DD-r²SCANH predicts that Ga on the Mg site in MgCu2SiS4 in No. 31 (site fraction 1/4) (remark: doubtful) has a calculated widest gap in the density of states around EF of 1.148 eV. Experiment gives undoped MgCu2SiS4 (Pmn21) a band gap of 3.2 eV (powder, UV/Vis/NIR diffuse reflectance).
GFN1-xTB (tight binding) predicts that Mo2S3Se in No. 26 (remark: doubtful: it relaxed to a cell whose proportions differ from the given one's by over 8%) has a calculated widest gap in the density of states around EF of 1.084 eV and a calculated highest occupied to lowest unoccupied eigenvalue gap of 1.084 eV. When Mo2S3Se (alloy, P63/mmc) is measured, the optical gap is 1.79 eV (1 layer, photoluminescence).
HSE06 hybrid DFT gives neutral antisite Hf on the Ag sublattice (site 2 of 2) in CsRbAg2HfSe4 in No. 3 (supercell of 36 atoms) a calculated widest gap in the density of states around EF of 1.531 eV, a calculated highest occupied to lowest unoccupied eigenvalue gap of 0.621 eV, a total spin magnetic moment of the cell of 1 Bohr magnetons and a largest atomic spin magnetic moment of 0.181 Bohr magnetons.
HSE06 hybrid DFT gives Pb on the Al site (next to 2 As and 2 Sb) in Al4PAsSb2 in No. 38 (site fraction 1/24) a calculated widest gap in the density of states around EF of 0.855 eV and a calculated highest occupied to lowest unoccupied eigenvalue gap of 0.000 eV.
TPSSh predicts that P on the O site (next to 1 Mg and 2 Mo) in wolframite-type MgMoO4 (with 12.5% phosphorus) has a calculated widest gap in the density of states around EF of 0.984 eV, a calculated highest occupied to lowest unoccupied eigenvalue gap of 0.763 eV, a total spin magnetic moment of the cell of 1 Bohr magnetons and a largest atomic spin magnetic moment of 0.754 Bohr magnetons. In experiments on MgMoO4 (C2/m), the optical gap is 4.97 eV (the energy at which the edge's Urbach tails converge, from 100 to 500 K, by optical absorption, on a single crystal).
HISS predicts that Zn2GeO4 in R-3 has a calculated widest gap in the density of states around EF of 5.090 eV and a calculated highest occupied to lowest unoccupied eigenvalue gap of 5.090 eV. Measurements on it find a band gap of 4.68 eV.
SCAN gives Pb substituting for Hf in 1T-HfSe2 in P-3m1 (1 in 9) a calculated widest gap in the density of states around EF of 0.724 eV and a calculated highest occupied to lowest unoccupied eigenvalue gap of 0.000 eV. In experiments on undoped HfSe2 (1T octahedral layered, P-3m1), the band gap is 1.13 eV.
r2SCAN meta-GGA gives Pb on the In site in Hg2InAlCl4 in No. 8 (site fraction 1/4) a calculated widest gap in the density of states around EF of 0.919 eV and a calculated highest occupied to lowest unoccupied eigenvalue gap of 0.000 eV.
DFT-LDA gives the neutral H interstitial in MgNb2S4 in No. 58 (supercell of 28 atoms) a calculated widest gap in the density of states around EF of 0.253 eV and a calculated highest occupied to lowest unoccupied eigenvalue gap of 0.000 eV.
HSE06 hybrid DFT gives S substituting for Se in a sheet of HgTeSe2 (1 in 24) a calculated widest gap in the density of states around EF of 2.188 eV and a calculated highest occupied to lowest unoccupied eigenvalue gap of 2.188 eV.
PBE0-1/3 gives Sr3Cu2Zn2Sb4 in P-3m1 (remark: doubtful) a calculated widest gap in the density of states around EF of 1.189 eV and a calculated highest occupied to lowest unoccupied eigenvalue gap of 1.189 eV.
WC predicts that LaCu3S3 in No. 148 has a calculated widest gap in the density of states around EF of 1.291 eV and a calculated highest occupied to lowest unoccupied eigenvalue gap of 1.291 eV.
HSE06 hybrid DFT predicts that beta-Si3N4 in P63/m has a calculated widest gap in the density of states around EF of 5.786 eV and a calculated highest occupied to lowest unoccupied eigenvalue gap of 5.786 eV. When Si3N4 (amorphous) is measured, the band gap is 5.0 eV (298 K).
GGA-PBEsol predicts that Ge substituting for W in BaWO4 in C2/c (1 in 4) has a calculated widest gap in the density of states around EF of 4.206 eV and a calculated highest occupied to lowest unoccupied eigenvalue gap of 0.074 eV.
HSE06 hybrid DFT predicts that B substituting for Si in Cu2ZnSiSe4 in Pmn21 (1 in 4) has a calculated widest gap in the density of states around EF of 1.710 eV and a calculated highest occupied to lowest unoccupied eigenvalue gap of 0.000 eV. In experiments on Cu2ZnSiSe4 (Pmn21), the band gap is 2.35 eV (roughly, a direct gap, at room temperature, by electrolyte electroreflectance, on a single crystal).
GGA-PBEsol gives neutral antisite P on the Ga sublattice in GaPO2S2 in No. 1 (supercell of 36 atoms) a calculated widest gap in the density of states around EF of 2.816 eV and a calculated highest occupied to lowest unoccupied eigenvalue gap of 2.816 eV.
r²SCAN+SOC gives Se on the Mg site in MgC2 in No. 136 (site fraction 1/16) a calculated widest gap in the density of states around EF of 1.786 eV and a calculated highest occupied to lowest unoccupied eigenvalue gap of 1.786 eV.
HSE06 hybrid DFT gives As on the Mg site in MgAl2O4 in No. 141 (site fraction 1/4) a calculated widest gap in the density of states around EF of 1.887 eV, a calculated highest occupied to lowest unoccupied eigenvalue gap of 1.887 eV, a total spin magnetic moment of the cell of 1 Bohr magnetons and a largest atomic spin magnetic moment of 0.423 Bohr magnetons.
HISS predicts that Bi on the Zn site (site 1 of 2) in MgCdZn2Se4 in No. 156 (site fraction 1/8) has a calculated widest gap in the density of states around EF of 0.767 eV, a calculated highest occupied to lowest unoccupied eigenvalue gap of 0.513 eV, a total spin magnetic moment of the cell of 1 Bohr magnetons and a largest atomic spin magnetic moment of 0.344 Bohr magnetons.
HSE06 hybrid DFT gives a neutral Rb monovacancy in RbKCd2As2 in No. 164 (supercell of 24 atoms) a calculated widest gap in the density of states around EF of 0.521 eV and a calculated highest occupied to lowest unoccupied eigenvalue gap of 0.000 eV.
HLE16 predicts that Tl on the Cd site (site 4 of 4) in Cd4Zn4SSe7 in No. 6 (site fraction 1/8) (remark: doubtful: the moment doesn't fit the electron count, so bands are partly filled on this k-mesh) has a calculated widest gap in the density of states around EF of 0.688 eV and a calculated highest occupied to lowest unoccupied eigenvalue gap of 0.000 eV.